Simulation summary

According to r2SCAN, AgHg₂GaTe₄ [I-42m] has a shear elastic modulus of 16 GPa and an E-modulus of 42 GPa.
According to r2SCAN+U, Ca₂NbVO₆ [P-1] has a bulk modulus B0 of 177 GPa.
At the GFN1-xTB (tight binding) level, hexagonal-diamond germanium [P6₃/mmc] (+1% strain applied along the [1-100] axis) (remark: without LO-TO splitting) shows a highest phonon wavenumber at q = 0 (without LO–TO splitting) of 230 cm-1. Experimentally, unstrained Ge (4-layer polytype, P63/mmc) has a highest zone-centre phonon of 299 cm⁻¹ (powder, Raman).
According to HSE06, holes in Tm(OH)₂Cl [P2₁/m] has a thermopower at 900 K for a doping level of 1e+18 cm⁻³ of 759 μV K⁻¹, a thermopower at 900 K for a doping level of 1e+19 cm⁻³ of 561 μV K⁻¹, a thermopower at 900 K for a doping level of 1e+20 cm⁻³ of 365 μV K⁻¹ and a thermopower at 900 K for a doping level of 1e+21 cm⁻³ of 185 μV K⁻¹.
At the r2SCAN with spin–orbit coupling level, ZnPdPt₂O₆ [Cmmm] (remark: The undoped crystal's own electrons and holes change the coefficient by 10 μV/K or more up to 10¹⁹ per cm³ at 900 K, and the second set's often at heavier doping and lower temperature too. Those values hang on the gap, and on giving electrons and holes the same relaxation time. r2SCAN usually makes a gap too narrow. HSE06 gives these bands a gap of 2.18 eV) shows an equilibrium electron-hole pair density of the undoped crystal at 600 K of 3.4e+16 cm^-3 and an equilibrium electron-hole pair density of the undoped crystal at 900 K of 1.5e+18 cm^-3.
According to r2SCAN, LiLu₂OsO₆ [P2₁/c] has an E_above_hull of 0.0 meV atom⁻¹, an atomisation energy per atom of 6.23 eV atom⁻¹, a density of 9.68 g/cc and a SOC-corrected formation energy of -2.690 eV atom⁻¹.
According to optB88-vdW, a (110) film of CaSc4Pd5 (about 9 Å thick (on the ordered crystal's own axes)) has an electronic DOS in a window of about ±0.2 eV centered on the Fermi energy of 0.635 states/eV per atom.
According to r2SCAN, Ag₄Sn₂S₂TeSe₃ [P1] has a mean nearest-neighbour (NN) distance of tellurium for a coordination number of 4 of 2.766 Å.
According to HSE06, BaCo₂Sn₄O₁₁ [C2/c] has a computed bandgap energy of 2.46 eV.
At the r2SCAN level, Zr₂RuRh [P4/mmm] shows a bulk modulus B0 of 183 GPa.
According to PET-MAD-S 1.6 (machine-learned potential), Si₂GeSn [R-3m] has a lowest zone-center optical phonon frequency (negative if imaginary) of 51.13 cm-1.
According to HSE06, PbMgMn2F8 [Cmmm] has a magnitude of the largest Mn magnetic moment within atomic spheres of 4.25 μ_B.
According to r2SCAN with spin–orbit coupling, C₂₀H₂₄CuN₁₈O₈ [P-1] has a Cu orbital moment for magnetization along [1 −0.35 0.55] of 0.022 μ_B and a Cu orbital moment for magnetization along [1 −0.33 −0.79] of 0.028 μ_B.
At the r2SCAN level, NbCoRhIn [F-43m] shows a N(EF) of 0.14 per eV per atom.
According to PBEsol, B2 ScPt [Pm-3m] has a density of 11.51 g/cc, a decomposition energy (negative if stable) of 7 meV atom⁻¹ and a total density of states (TDOS) at EF of 0.63 per eV per atom.
According to r2SCAN, NbV2Al [Fm-3m] (remark: may be wrong, to judge by measurements) has a TN of 2910 K, a mean-field ordering temperature of 3590 K, a θCW of -2060 K, a magnon band width of 996 meV and a maximum magnon propagation speed of 250 km s⁻¹.